The electron affinity is 0.097 eV for neodymium and 0.43 eV for aluminum.